hexagonal Lu (space group P6_3/mmc, hexagonal) by r²SCAN → ⟨ρλ⟩ (orientational average) 10.10 10⁻¹⁶ Ω m², (ρλ)_ab 15.40 10⁻¹⁶ Ω m², bulk resistivity × MFP, c direction 5.984 10⁻¹⁶ Ω m², Voigt-Reuss-Hill Poisson ratio ν_VRH 0.235, polycrystalline longitudinal elastic wave velocity vl 2.942 km s⁻¹, transverse elastic wave velocity in the polycrystal 1.731 km s⁻¹ [observed: Poisson's ratio = 0.261 (hcp), longitudinal speed of sound = 2.765 km/s (293 K), transverse speed of sound = 1.574 km/s (293 K)]
tetragonal titanium molybdenum germanide TiMoGe2 (space group P4mm, tetragonal) by PBEsol → ⟨ρλ⟩ (orientational average) 11.85 10⁻¹⁶ Ω m², (ρλ)_ab 8.992 10⁻¹⁶ Ω m², bulk resistivity × MFP, c direction 32.43 10⁻¹⁶ Ω m², Voigt-Reuss-Hill Poisson ratio ν_VRH 0.268, polycrystalline longitudinal elastic wave velocity vl 6.042 km s⁻¹, transverse elastic wave velocity in the polycrystal 3.403 km s⁻¹
trigonal SbAuPdSn (space group P3m1, trigonal) by PBEsol → ⟨ρλ⟩ (orientational average) 11.60 10⁻¹⁶ Ω m², (ρλ)_ab 10.28 10⁻¹⁶ Ω m², bulk resistivity × MFP, c direction 15.62 10⁻¹⁶ Ω m², Voigt-Reuss-Hill Poisson ratio ν_VRH 0.371, polycrystalline longitudinal elastic wave velocity vl 3.699 km s⁻¹, transverse elastic wave velocity in the polycrystal 1.674 km s⁻¹
trigonal HfNbCN (space group P3m1, trigonal) by PBEsol → ⟨ρλ⟩ (orientational average) 24.96 10⁻¹⁶ Ω m², (ρλ)_ab 36.97 10⁻¹⁶ Ω m², bulk resistivity × MFP, c direction 15.13 10⁻¹⁶ Ω m², Voigt-Reuss-Hill Poisson ratio ν_VRH 0.261, polycrystalline longitudinal elastic wave velocity vl 6.819 km s⁻¹, transverse elastic wave velocity in the polycrystal 3.879 km s⁻¹
tetragonal intermetallic TaRu2Al (space group P4/mmm, tetragonal) by PBEsol → ⟨ρλ⟩ (orientational average) 25.11 10⁻¹⁶ Ω m², (ρλ)_ab 20.12 10⁻¹⁶ Ω m², bulk resistivity × MFP, c direction 49.83 10⁻¹⁶ Ω m², Voigt-Reuss-Hill Poisson ratio ν_VRH 0.278, polycrystalline longitudinal elastic wave velocity vl 5.942 km s⁻¹, transverse elastic wave velocity in the polycrystal 3.295 km s⁻¹
Al (space group Fm-3m) by PBE → ⟨ρλ⟩ (orientational average) 5.033 10⁻¹⁶ Ω m² [observed: product of resistivity and mean free path = 7.6 10⁻¹⁶ Ω m² (single crystal, by Fuchs' model, residual resistivity against thickness)]
NiAs-type PtSb (space group P6_3/mmc, hexagonal) by r²SCAN → ⟨ρλ⟩ (orientational average) 10.85 10⁻¹⁶ Ω m², (ρλ)_ab 10.67 10⁻¹⁶ Ω m², bulk resistivity × MFP, c direction 11.21 10⁻¹⁶ Ω m², Voigt-Reuss-Hill Poisson ratio ν_VRH 0.385, polycrystalline longitudinal elastic wave velocity vl 3.821 km s⁻¹, transverse elastic wave velocity in the polycrystal 1.655 km s⁻¹